First-principles data

[r²SCAN+U] UPuCl₆ [R3̄]: energy above hull = 75 meV/atom, density = 4.59 g/cm³
[hybrid DFT (HSE06)] ferroelectric RbH2PO4 [Fdd2]: calculated band gap = 7.16 eV
[DFT (r2SCAN)] SnGe₂O₄ [P4₂/mbc], at 300 K: lattice thermal conductivity (a) = 7.6 W/(m K), lattice thermal conductivity (b) = 7.6 W/(m K), lattice thermal conductivity (c) = 12 W/(m K)
[DFT (r2SCAN)] Mg₃PtIn [Pmmn] (remark: metallic, and in good metals electrons carry most of the heat): bulk over shear modulus = 2.45, longitudinal sound speed = 4.05 km/s, transverse sound speed = 2.08 km/s, mean sound speed = 2.33 km/s, Debye temperature = 254 K, minimum lattice thermal conductivity = 0.61 W/(m K)
[B3PW91] CoPtF₆ [R3̄], gallium-on-cobalt substitution, 1 in 4 (remark: doubtful: the moment doesn't fit the electron count, so bands are partly filled on this k-mesh): calculated widest gap near the Fermi level = 1.436 eV, calculated gap between filled and empty levels = 0.000 eV, net spin moment of the cell = 9 μB, largest spin moment on one atom = 2.755 μB
[DFT (LDA)] Mg3Y3AgSi2 [P-62m]: density of states within about 0.2 eV of the Fermi level = 0.350 states/eV per atom
[DFT (r2SCAN)] Ca₂YRuO₆ [P2₁/c]: mean Bader charge (Ca) = 1.60 e, mean Bader charge (Y) = 2.19 e, mean Bader charge (Ru) = 2.16 e, mean Bader charge (O) = -1.26 e
[PET-OMAD-S (machine-learned potential)] B₅N₃PAs [Imm2], +2.25% shear strain between [001] and [100]: lowest optical phonon at the zone centre (negative if imaginary) = 162.6 cm⁻¹
[r²SCAN+U+rVV10 shifted to the HSE06 gap] Mn₅VO₁₂ [C2/m]: refractive index at long wavelengths = 2.44, electronic permittivity = 5.93, refractive index at 589 nm = 2.58, birefringence at long wavelengths = 0.526, birefringence at 589 nm = 0.611, onset of direct absorption at 1 per μm = 2.63 eV
[DFT-PBEsol] Hf₉Si₈N₁₆ [C2/m]: energy of formation = -1.35 eV/atom
[r²SCAN+D4] cubic RuSe₂: calculated band gap = 0.50 eV; vs measured: band gap 0.9 eV
[DFT (r2SCAN)] W₂B on Ge (111): interface energy = 2.06 J/m²
[DFT (r2SCAN)] Al₁₈.₁₈O₆₃.₆₄Zr₁₈.₁₈ glass, chlorine at an interstitial site, mean over sites (remark: the same calculation in HSE06 failed its lab check; a learned potential made the glass): transition level above valence band (+1/0) = 0.96 eV, transition level above valence band (0/-1) = 0.50 eV, transition level above valence band (+1/-1) = 0.73 eV
[r²SCAN+rVV10] In₇AsP₆ [I4̄m2]: density = 4.89 g/cm³, energy above competing phases = 2 meV/atom, cohesive energy = 3.41 eV/atom
[DFT (r2SCAN)] MoIr₂Zn₂ [Cmmm]: absorption of a small sphere in water (400 to 700 nm) = 10 μm²/μm³, absorption of a small sphere in water (700 to 1350 nm) = 4.0 μm²/μm³
[r²SCANh] half-Heusler HfNiSn: calculated band gap = 0.77 eV; vs measured: band gap 0.49 eV (roughly, above 200 K, from the activation of conduction, on a single crystal)
[DFT (r2SCAN)] Nb₂(PO₄)₃(100) surface [C2/c], O termination above PO: surface energy = 0.84 J/m2
[DFT (r2SCAN)] Tl₂PbCuF₆ [P1̄]: calculated least direct gap = 1.42 eV, calculated band gap with spin-orbit coupling = 1.36 eV
[DFT (r2SCAN)] SiO₂(amorphous)/HfO₂(largely crystalline) with a layer of 50% Ag–50% Mg mixed oxide (remark: a learned potential made the glass): threshold shift = -0.776 V, added thickness = 1.689 Å, energy per cation from its crystalline oxide = 0.084 eV
[r²SCAN+rVV10] amorphous Al70Sr30 oxide (remark: a learned potential made the glass): harmonic heat capacity (100 K) = 0.235 J/(g K), harmonic heat capacity (150 K) = 0.361 J/(g K), harmonic heat capacity (200 K) = 0.465 J/(g K), harmonic heat capacity (250 K) = 0.547 J/(g K), harmonic heat capacity (300 K) = 0.612 J/(g K), harmonic heat capacity (400 K) = 0.700 J/(g K)
[r²SCAN+U] 12R-Ba₄CeMn₃O₁₂: free path beyond which half of the heat is carried at 300 K by the Boltzmann equation in r2SCAN+U = 8.9 nm, share of the heat-carrying phonons' scattering that is by four-phonon collisions at 300 K by the Boltzmann equation in r2SCAN+U = 11.4 %
[r²SCAN shifted to the HSE06 gap] Pu₂ONBr [C2/m]: calculated onset above band gap = 0.41 eV, onset of direct absorption at 10 per μm = 1.98 eV, direct absorption at 589 nm = 25 per μm, efficiency of an ideal solar cell 0.5 μm thick by direct absorption = 17.6 %
[DFT (r2SCAN)] LaScPt2 [Amm2]: volume = 22.0 Å³/atom
[DFT (r2SCAN)] Zr₂IrAu [P4/mmm]: states at Fermi level with spin-orbit coupling = 0.88 per eV per atom
[PET-OMat-S (machine-learned potential)] Mg₂Hg₆S₅Se₃ [P3m1]: energy of formation = -0.44 eV/atom
[r²SCAN+rVV10] Ba₄Bi₂S [Pbam]: net moment = 0.00 μB/atom
[DFT (LDA)] HfPS [P4/nmm]: density of states within about 0.2 eV of the Fermi level = 0.275 states/eV per atom
[TM] CuGa₃As₂Se₂ [P4̄m2]: energy of formation = -0.34 eV/atom
[r²SCAN+rVV10] RbTaSiS5 [P-1]: volume = 24.1 Å³/atom
[hybrid DFT (HSE06)] SrPtSb [P6̄m2], Sr 3d5/2 photoelectron line: binding energy from the Fermi level = 131.95 eV
[DFT (r2SCAN)] Sc₂WC₂ [C2/c]: resistivity times mean free path along worst axis = 23.8 ×10⁻¹⁶ Ω m²
[DFT (r2SCAN)] La₂EuPt₃Pb₃ [Amm2]: states at the Fermi level per eV per atom of its element (La 5d) = 0.35, states at the Fermi level per eV per atom of its element (La 4f) = 0.050, states at the Fermi level per eV per atom of its element (Eu 5d) = 0.25, states at the Fermi level per eV per atom of its element (Eu 4f) = 1.68, states at the Fermi level per eV per atom of its element (Pt 5d) = 0.14, states at the Fermi level per eV per atom of its element (Pb 6s) = 0.020